Calculated properties

BaCa4Zn2 (space group Cmmm)
functional: r2SCAN
width of hyperbolic range: 0.00 eV
mean interband ε2 from 800 to 2500 nm: 34

Li2Mg2(SO4)3 (space group Pbcn), Al on Mg's site, in the growth that favours it most
functional: r2SCAN with HSE06 band edges
formation energy with Fermi level at valence band top (charge +1): -2.20 eV
formation energy with Fermi level at valence band top (charge 0): 3.81 eV
formation energy with Fermi level at valence band top (charge -1): 7.83 eV

tetragonal Fe2B(001) on a rhombohedral CdCN2(01-12) substrate
functional: r2SCAN+rVV10 with HSE06 band edges
remark: this method failed a lab check: a barrier's change between two metals on one substrate
electron barrier: 1.18 eV
hole barrier: 2.42 eV

NiP2O6 (space group C2/c), at 300 K
functional: r2SCAN+U
lattice thermal conductivity: 8.0 W/(m K)
isotopically pure lattice thermal conductivity: 8.0 W/(m K)
lattice thermal conductivity in 100 nm grains: 5.8 W/(m K)
lattice thermal diffusivity: 3.4 mm²/s
isochoric heat capacity: 2.34 MJ/(m³ K)
heat capacity weighted anharmonic linewidth percent of frequency: 1.5

manganese gallium selenide MnGaSe3 (space group Cmc21), at T = 600 K
functional: r2SCAN+rVV10
remark: metallic, and in good metals electrons carry most of the heat; the lattice part leaves out scattering by electrons, so may be too high
lattice thermal conductivity within one 100 nm grain (a): 2.4 W/(m K)
lattice thermal conductivity within one 100 nm grain (b): 0.28 W/(m K)
lattice thermal conductivity within one 100 nm grain (c): 1.8 W/(m K)

CsH5O6P2 (space group C2/c), n-type carriers
functional: HSE06 with spin–orbit coupling
Seebeck coefficient at 600 K (doping 1e+18 per cm³): -675 μV/K
Seebeck coefficient at 600 K (doping 1e+19 per cm³): -477 μV/K
Seebeck coefficient at 600 K (doping 1e+20 per cm³): -283 μV/K
Seebeck coefficient at 600 K (doping 1e+21 per cm³): -109 μV/K

CrO6SbSr2 (space group C2/m)
functional: r2SCAN+U and HSE06
electronic permittivity: 4.03
ionic permittivity: 11.7
refractive index: 2.01
birefringence: 0.012
reflectance below the gap: 0.112
electronic polarisability: 14.7 Å³ per formula unit

Nb-Rh-Al compound NbRh4Al5 (space group P4/mmm)
functional: r2SCAN
plasma frequency: 3.84 eV
rms Fermi velocity: 5.40 ×10⁵ m/s
resistivity times mean free path: 19.2 ×10⁻¹⁶ Ω m²
lowest plasma frequency: 3.38 eV
highest plasma frequency: 4.05 eV
resistivity times mean free path along best axis: 16.6 ×10⁻¹⁶ Ω m²

Ba3GeS5 (space group Pnma), at T = 300 K
functional: r2SCAN+rVV10
median free path (heat carriers): 24 nm
median speed (heat carriers): 2.0 km/s
median lifetime (heat carriers): 11 ps

Y2Pt3InSi4 (space group P-4m2)
functional: r2SCAN
absorption of a small sphere in water (400 to 700 nm): 14 μm²/μm³
absorption of a small sphere in water (700 to 1350 nm): 7.8 μm²/μm³

Ba2RhIrZn6 (space group R-3m)
functional: r2SCAN
mean Bader basin volume (Ba): 27.8 Å³
mean Bader basin volume (Rh): 24.3 Å³
mean Bader basin volume (Ir): 26.6 Å³
mean Bader basin volume (Zn): 19.3 Å³

Hf-Zn-Ga compound Hf6ZnGa (space group P4/mmm)
functional: r2SCAN
electrons per atom (filled shells, Ga 4p): 2.5
band centre from the Fermi level (filled shells, Ga 4p): -2.69 eV

MgZn3S2Se2 (space group P3m1), neutral Zn interstitial, 64-atom cell
functional: r2SCAN+D3(BJ)-ATM
net spin moment of the cell: 0.000 μB
largest spin moment on one atom: 0.000 μB

AgSe6Cl2 (space group P-1)
functional: r2SCAN+rVV10
largest spin moment within a sphere: 0.22 μB

As4BeGe2Zn (space group I-4), at T = 300 K
functional: r2SCAN
lattice thermal conductivity (a): 29 W/(m K)
lattice thermal conductivity (b): 29 W/(m K)
lattice thermal conductivity (c): 26 W/(m K)

strontium zinc indium germanide Sr2Zn4InGe3 (space group P-4m2)
functional: r2SCAN
volume: 21.0 Å³ per atom

zirconium titanium lead arsenide Zr2Ti2PbAs (space group I4mm)
functional: WC
remark: doubtful: it includes the strain energy of another functional's geometry
energy of formation: -0.62 eV per atom

KMnF3 (potassium manganese fluoride) (space group Imma)
functional: r2SCAN+U
mean spins with what they induce (Mn): 5 μB

C2H6Br2SSe (space group P21/c)
functional: r2SCAN+rVV10
mean Bader basin volume (C): 10.6 Å³
mean Bader basin volume (H): 5.9 Å³
mean Bader basin volume (Se): 25.8 Å³
mean Bader basin volume (S): 19.6 Å³
mean Bader basin volume (Br): 37.6 Å³

strontium manganese aluminum sulfide Sr2MnAlS5 (space group P1)
functional: r2SCAN
energy above hull: 52 meV/atom
cohesive energy: 4.48 eV/atom
density: 3.44 g/cm³

potassium manganese plutonium selenide KMnPuSe3 (space group Cmcm)
functional: r2SCAN+rVV10
electron density of states mass: 11 m_e
effective density of conduction states at 300 K: 9.1e+20 per cm³
distance to the next conduction band of its spin: 0.00 eV
hole mass: 8.6 m_e
hole density of states mass: 8.3 m_e
effective density of valence states at 300 K: 5.9e+20 per cm³

wurtzite-derived cadmium germanium nitride, positive charge carriers (holes)
functional: r2SCAN with spin–orbit coupling
Seebeck coefficient at 300 K (doping 1e+18 per cm³): 714 μV/K
Seebeck coefficient at 300 K (doping 1e+19 per cm³): 516 μV/K
Seebeck coefficient at 300 K (doping 1e+20 per cm³): 322 μV/K
Seebeck coefficient at 300 K (doping 1e+21 per cm³): 151 μV/K

AlNTi2 MAX phase, XPS Ti 2p signal, reference: titanium, in space group 194
functional: r2SCAN
binding energy from the Fermi level: 454.04 eV
binding energy shift: 0.24 eV
initial state part of the shift: 0.14 eV
screening part of the shift: 0.10 eV

C6H8BKN4 (space group Cmc21), positive charge carriers (holes)
functional: HSE06 with spin–orbit coupling
remark: The holes are so heavy that they may hop rather than move in bands, which the calculation assumes
Seebeck coefficient at 900 K (doping 1e+18 per cm³): 872 μV/K
Seebeck coefficient at 900 K (doping 1e+19 per cm³): 674 μV/K
Seebeck coefficient at 900 K (doping 1e+20 per cm³): 476 μV/K
Seebeck coefficient at 900 K (doping 1e+21 per cm³): 277 μV/K

iron thorium sulfide FeTh8S17 (space group C2/m)
functional: r2SCAN
calculated band gap: 0.91 eV

scandium copper silicide ScCu2Si (space group Cmcm)
functional: r2SCAN
remark: metallic, and in good metals electrons carry most of the heat
bulk over shear modulus: 1.96
longitudinal sound speed: 6.10 km/s
transverse sound speed: 3.36 km/s
mean sound speed: 3.75 km/s
Debye temperature: 458 K
minimum lattice thermal conductivity: 1.2 W/(m K)

As4Ga2SiZn (space group I-42m)
functional: HSE06 with spin–orbit coupling
undoped conductivity over relaxation time (a, 900 K): 0.00035 ×10¹⁸ per Ω m s
undoped conductivity over relaxation time (c, 900 K): 0.00031 ×10¹⁸ per Ω m s

TlNO2 (thallium nitrite) (space group P3121), +2.4% (0001) biaxial strain, out-of-plane dimension fixed
functional: GLLB-SC
calculated smallest direct gap: 3.700 eV

1T-hafnium disulfide (space group P-3m1), external pressure of 4 GPa
functional: rVV10
remark: without LO-TO splitting
top optical phonon: 344 cm⁻¹
lab value: HfS2 (1T, P-3m1) at ambient pressure: highest zone-centre phonon = 340.2 cm⁻¹ (300 K, Raman scattering)

yttrium tungsten oxide Y6WO12 (space group R-3), vacant yttrium site
functional: r2SCAN with HSE06 band edges
transition level above valence band (+1/-2): 1.59 eV
transition level below conduction band (+1/-2): 2.95 eV
transition level above valence band (-2/-3): 1.89 eV
transition level below conduction band (-2/-3): 2.65 eV

Ca7NbSi4O17F (space group Pc), F vacancy, in the growth that favours it most
functional: r2SCAN with HSE06 band edges
formation energy with Fermi level at valence band top (charge +1): -2.75 eV
formation energy with Fermi level at valence band top (charge 0): 1.75 eV

BeP4Si2Zn (space group I-4)
functional: r2SCAN
hole Frohlich coupling: 0.175
hole polaron binding: 10 meV
mean longitudinal polar phonon: 59 meV